First-principles data

With MACE-MPA-0+D3(BJ) (machine-learned potential), we obtain for a sheet of MgSn3O4 (Amm2) (1 layer) a cleavage energy of 0.56 J/m2.

Calculations on zinc-blende AlP with WC yield a V/N of 20.5 Å3/atom.

Calculations on Li7Ni3O10 (C2/m, no. 12) with r2SCAN+U (remark: the magnetic order is undecided) yield a largest local moment of 0.40 μB, a magnetization of 0.07 T and an energy gain of the FM state over the most stable alternative spin configuration of 0.0 meV per magnetic atom.

Calculations on BaYbHf2O6 (Pmc21, no. 26) with GGA-PBE yield a crystal density of 9.03 g/cm³, a decomposition energy ΔEd (compound minus competing phases) of 40 meV/atom and an E_coh of 6.77 eV atom⁻¹.

Calculations on Ge5Te4I2 (C2) with vdW-DF-cx yield a potential well depth ΔE of the polar state of 2.1 meV/atom and a polarisation switching energy barrier Eb of 2.1 meV/atom.

With PBEsol on HSE06 bands+SOC, we obtain for GaBP2 (P3m1, no. 156) an in-plane (ab) hole mobility at 300 K of 757.0 cm² V⁻¹ s⁻¹, a 300 K hole mobility along the crystallographic c axis of 388.7 cm² V⁻¹ s⁻¹, an average μh in the strain plane at 300 K of 757.0 cm² V⁻¹ s⁻¹ and a 300 K hole mobility in the direction normal to the strained plane of 388.7 cm² V⁻¹ s⁻¹.

With GGA-PBEsol, we obtain for Zr2CN (P4/nmm, no. 129) (superlattice, 2/2 stacking) an electron-phonon resistivity at 300 K of 13.5 μΩ-cm.

Calculations on CaLaH4F (R3m, no. 160) with r²SCAN yield a formation energy per atom of -1.33 eV atom⁻¹.

With HSE06, we obtain for K2CoO3 (Cmcm, no. 63) a HSE06 band gap of 2.30 eV.

Measurements on CsF (Fm-3m) find a highest zone-centre phonon of 127 cm⁻¹ (film, far-infrared transmission). With GGA-PBEsol, we obtain for B1 CsF (1 GPa) (remark: without LO-TO splitting) a highest-frequency Γ mode without LO–TO splitting of 132 cm⁻¹.

With r²SCAN, we obtain for LuRhGe2 (Pnma, no. 62) a crystal density of 10.11 g/cm³, a decomposition energy ΔEd (compound minus competing phases) of 29 meV/atom, an E_coh of 5.17 eV atom⁻¹ and a DOS at the Fermi level of 0.17 per eV per atom.

With GGA-PBE, we obtain for rock-salt LaTe (Fm-3m, no. 225) ((111) biaxial strain, ε∥ = -4.5%, ε⊥ = 0) an electronic density of states near the Fermi level (within about 0.2 eV) of 0.530 states/eV per atom, an average Fermi velocity of 8.356 10⁵ m/s, an E(ε) − E(0) of 55.53 meV/atom and a direction-averaged in-plane stress σip (positive for tension) of -6.451 GPa.

Calculations on SrOs2O6 (P-31m) with r²SCAN yield a formation energy per atom of -1.67 eV atom⁻¹.

With GGA-PBEsol, we obtain for HfRhCoAl (P4mm) a lowest optical-branch frequency at the BZ center (negative for an imaginary mode) of 134.4 cm⁻¹, a phonon contribution to the basal-plane electrical resistivity at 300 K of 21.99 μΩ-cm, a c-axis ρe-ph at 300 K of 41.44 μΩ-cm and an electron mean free path λ (300 K) of 8.664 nm.

Calculations on Ba(PF6)2 (P-1, no. 2) with r2SCAN+rVV10 yield an area-normalized exfoliation energy of 11.2 meV/Å^2.

With MACE-MPA-0 (machine-learned potential), we obtain for V2H (I41/amd) (-1% biaxial strain in the (001) plane) a V/N of 9.7 Å3/atom.

With PET-OMat, Reuss's bound at 300 K (on a structure that the potential relaxed and DFT didn't), we obtain for CeMgHg2 (Fm-3m, no. 225) a Reuss bulk modulus at 300 K from a machine-learning interatomic potential of 40 GPa.

With r²SCAN, we obtain for L12 ScIn3 a net magnetic moment μ of 0.00 μB per atom.

Calculations on RbBO2 (R-3m) with r²SCAN yield an ε∞ of 1.96, a lowest optical phonon frequency at Γ of 122 cm⁻¹ and a highest zone-centre phonon wavenumber with the longitudinal-optical (LO) correction of 2067 cm⁻¹.

With HSE06, we obtain for Cs2CuGaCl6 (Imm2, no. 44) a calculated band gap of 2.15 eV.

With GGA-PBEsol, we obtain for Cs4ClF3 (Pm-3m, no. 221) a vt (polycrystal) of 1.469 km/s and a ΘD (elastic) of 155.2 K.

In experiments on KAlSi2O6 (I41/a), the volume is 14.43 Å³/atom (diffraction). With GGA-PBEsol, we obtain for KAlSi2O6 (P21) a V/N of 15.0 Å3/atom.

With r²SCAN, we obtain for CaIr2 (Fd-3m, no. 227) (using the SrIr2 cell parameters) an electronic density of states near the Fermi level (within about 0.2 eV) of 0.975 states/eV per atom.

With r²SCAN, we obtain for KLiSiF6 (P63mc) a formation energy per atom of -3.37 eV atom⁻¹.

Calculations on CaCo2Ga3 (Cmcm, no. 63) with r²SCAN yield a crystal density of 6.20 g/cm³, a decomposition energy ΔEd (compound minus competing phases) of 25 meV/atom, an E_coh of 3.68 eV atom⁻¹ and a DOS at the Fermi level of 0.52 per eV per atom.

Calculations on Rb2Po2O5 (Pba2, no. 32) with HSE06 with spin-orbit coupling yield a HSE06 band gap including spin-orbit coupling of 1.97 eV, a spin splitting at the top of the valence band with the HSE06 hybrid functional of 384 meV, a Rashba parameter at the valence band maximum (HSE06) of 2.18 eV Å, a proportion of spin along one axis at the top of the valence band (HSE06 functional) of 66 %, an overall proportion of VBM spin polarization along one axis from HSE06 of 66 % and a conduction-band-edge spin splitting calculated with HSE06 of 284 meV.

Experimentally, ScSe (Fm-3m) has a volume of 20.09 Å³/atom (diffraction). With r2SCAN+rVV10, we obtain for B1 ScSe a V/N of 20.1 Å3/atom.

Experiment gives Li7Si2 (Pbam) a density of 1.292 g/cm³. With GGA-PBE, we obtain for Li7Si2 (P-3m1, no. 164) a crystal density of 1.32 g/cm³, a decomposition energy ΔEd (compound minus competing phases) of 12 meV/atom, an E_coh of 2.50 eV atom⁻¹ and a DOS at the Fermi level of 0.24 per eV per atom.

With phonons alone in PBEsol, at 300 K, we obtain for LaYS2 (R-3m) an electron MFP at 300 K of 8.0 nm.

With GGA-PBEsol, we obtain for palladinite (PdO) (10 GPa) a VRH shear modulus G of 30.77 GPa, a polycrystalline Young's modulus (Hill) of 88.34 GPa, an elastic stiffness constant C11 of 288.4 GPa, an elastic stiffness constant C12 of 144.2 GPa, an elastic stiffness constant C13 of 225.5 GPa and an elastic stiffness constant C33 of 414.5 GPa.

With DD-r2SCANH with spin-orbit coupling, we obtain for LiGaB2O5 (P1, no. 1) a calculated band gap of 9.03 eV.

Calculations on SrCd2P2 (P-3m1, no. 164) with GGA-PBEsol (remark: without LO-TO splitting) yield a highest-frequency Γ mode without LO–TO splitting of 256 cm⁻¹.